DFT results

According to HSE06+D3, triclinic C10H14O4Pt [#2] (at 4 GPa) has an a-axis lattice constant of 5.244 Å, a b-axis length of 6.772 Å, a c lattice constant of 7.563 Å, a theoretical density of 2.889 g/cm^3, a mean distance to the closest neighbouring atom of 1.168 Å and a shortest Pt nearest-neighbour distance of 1.971 Å. When C10H14O4Pt (P-1) is measured, a = 5.724, b = 7.075, c = 7.942 Å (single crystal, 200 K, single-crystal X-ray diffraction, on the paper's own axes).

According to r2SCAN meta-GGA, rhombohedral calcium nitride fluoride (Ca2NF) [#160] has an average electron effective mass of 0.45 m₀.

At the r2SCAN+rVV10 level, rhombohedral Sc3Ag2AsTe4 [#166] shows an average volume per atom of 24.7 Å³ per atom.

At the r2SCAN meta-GGA level, tetragonal intermetallic Ti4FeCo3 [#123] (remark: doubtful) shows a DOS within ~0.2 eV of EF of 0.534 states/eV per atom, a degree of spin polarisation around EF of 60.77 % and a largest on-site spin moment of 1.427 μ_B.

According to r2SCAN meta-GGA, monoclinic YCm5N6 [#12] has a theoretical electronic band gap Eg with SOC included of 0.00 eV.

According to SevenNet-0 (machine-learned potential), tetragonal intermetallic Y5Zn [#123] has an average volume per atom of 29.5 Å³ per atom.

According to GGA-PBEsol, orthorhombic intermetallic HfBi2 [#62] has a DOS within ~0.4 eV of EF of 0.337 states/eV per atom.

According to GGA-PBEsol, tetragonal silicon carbide (SiC) [#136] has a theoretical Eg of 1.93 eV. When SiC (6H) is measured, the band gap is 3.03 eV (indirect; same value listed for 0 K and room temperature).

According to PET-OMAD-S (machine-learned potential), hexagonal intermetallic Ti2RhPdGa2 [#187] has a GH of 37.21 GPa, a Hill-averaged Young's modulus of 103.4 GPa, a C11 of 262.4 GPa, a C12 of 143.5 GPa, a C13 of 89.24 GPa and a C33 of 236.1 GPa.

At the r2SCAN meta-GGA level, trigonal CsCrSe2O8 [#147] shows a net spin moment of 0.00 μB/atom.

According to HSE06 hybrid DFT, a sulfur vacancy in orthorhombic AIS (site at 0.09 0.13 0.38, multiplicity 4, Wyckoff letter a) has a (2+/0) CTL above the VBM of 0.62 eV and a (2+/0) CTL below the CBM of 0.99 eV.

At the PET-OMAD-S (machine-learned potential) level, tetragonal Y2NBi [#129] (-1% biaxial strain parallel to (110)) shows a frequency of the lowest Γ-point optical mode (negative values denote imaginary frequencies) of 51.53 cm⁻¹.

According to r2SCAN+rVV10, the (1 0 0) face of sulvanite-type copper niobium sulfide has an E_surf of 0.63 J m⁻².

At the r2SCAN meta-GGA level, trigonal francium indium oxide (Fr2In4O7) [#162] shows a n(In 5s) per atom summed over filled states of 0.6, an occupied In 5s band centre relative to the VBM of -4.20 eV, a n(In 5p) per atom summed over filled states of 0.8, an occupied In 5p band centre relative to the VBM of -2.46 eV, a n(O 2p) per atom summed over filled states of 5.0 and an occupied O 2p band centre relative to the VBM of -1.40 eV.

At the r2SCAN+rVV10 level, orthorhombic strontium tin selenide (SrSn2Se4) [#23] shows a ⟨V_Bader⟩(Sr) of 19.8 Å3, a ⟨V_Bader⟩(Sn) of 22.0 Å3 and a ⟨V_Bader⟩(Se) of 35.0 Å3.

According to r2SCAN meta-GGA, tetragonal lanthanum platinum copper antimonide (La2Pt4CuSb3) [#115] has a ⟨ε2^inter⟩ (800–2500 nm) of 28.

At the r2SCAN+rVV10 level, a film of Mg (10-11) on CaGa2As2 (10-14) shows a minimum distance across the interface d_min of 2.67 Å and an interface dipole (ID) of 0.316 eV.

At the r2SCAN+U level, monoclinic sodium lithium cobalt oxide (Na4LiCo3O8) [#12] shows a theoretical Eg of 1.10 eV.

At the r2SCAN+rVV10 level, Pna21 BeSiN2(010) on Fm-3m Mg2Ge(111) shows a work of separation of 1.02 J m⁻², a minimum distance across the interface d_min of 2.04 Å and an interface dipole (ID) of 1.48 eV.

According to r2SCAN meta-GGA, CeCrPO [P4/nmm] has a Vzz(Cr) of 3.19 ×10²¹ V/m², a Cr quadrupolar asymmetry parameter ηQ of 0.20, an absolute value of eQV_zz/h at the chromium nucleus of 11.6 MHz, a highest ν_NQR(Cr) of 5.82 MHz, a Vzz(P) of -0.99 ×10²¹ V/m² and a P quadrupolar asymmetry parameter ηQ of 0.72.

According to r2SCAN+U, tetragonal NiCeTeO6 [#102] has a net spin moment of 0.00 μB/atom.

According to r2SCAN meta-GGA, rhombohedral magnesium platinum scandium oxide (MgPtSc2O6) [#148] (temperature: 300 K) has a cubic-to-harmonic force ratio in percent at classical thermal displacements of 14, a Γ_4ph as a percentage of Γ_total for heat-carrying phonons of 3 and a percentage of κ_lat carried by phonon coherences of 3.

At the r2SCAN meta-GGA level, Hf2GeAs [R-3m] shows an interband contribution to ε2 at 0.5 eV of 10, an interband contribution to ε2 at 0.75 eV of 7.3, an interband contribution to ε2 at 1 eV of 7.3, an interband contribution to ε2 at 1.25 eV of 8.5, an interband contribution to ε2 at 1.5 eV of 9.1 and an interband contribution to ε2 at 2 eV of 12.

According to DFT-LDA, monoclinic intermetallic Ni8AgAu [#10] has a net spin moment of 0.45 μB/atom.

At the r2SCAN meta-GGA level, ScPtAuIn [F-43m] shows an average volume per atom of 18.3 Å³ per atom.

At the r2SCAN+U level, Li5MnCl8 [Cmmm] shows a hole effective mass along the a axis of 11 m₀.

According to HSE06 hybrid DFT, a random alloy of GdxY1−xTaO4 (x = 0.75) [#15] has a theoretical Eg of 5.72 eV.

According to HSE06 hybrid DFT, Na3LiTcO5 [P-1] has a largest unsigned sphere-projected magnetic moment among technetium sites of 0.50 μ_B and a largest unsigned sphere-projected magnetic moment among oxygen sites of 0.11 μ_B.

At the r2SCAN+rVV10 level, a film of Pb (111) on InS (101) (remark: this method failed a lab check: work of separation) shows a work of separation of 0.669 J m⁻².

At the r2SCAN+rVV10 level, tetragonal intermetallic Pa2NiBi4 [#115] shows a n(Pa 6d) per atom summed over filled states of 3.0, a n(Pa 5f) per atom summed over filled states of 1.8, a centre of gravity of the occupied Pa 5f states with respect to the Fermi energy of -0.91 eV, a n(Ni 3d) per atom summed over filled states of 8.9, a centre of gravity of the occupied Ni 3d states with respect to the Fermi energy of -2.21 eV and a n(Bi 6s) per atom summed over filled states of 1.6.

According to r2SCAN meta-GGA, hexagonal caesium carbonate (Cs2CO3) [#194] has an average electron effective mass of 0.52 m₀.

At the DFT-LDA level, rhombohedral strontium tin oxide (Sr4SnO6) [#167] shows a formation energy per atom of -2.85 eV atom⁻¹.